First-principles data

As measured, unstrained ZrN (Fm-3m) has an electron–phonon coupling constant of 0.6266 (by McMillan's formula). Within r2SCAN, cubic ZrN (under biaxial strain of -0.8% in the (110) plane) is found to have a λ<sub>ep</sub> of 0.820 and an electronic MFP λ<sub>e</sub> (T = 300 K) of 4.978 nm.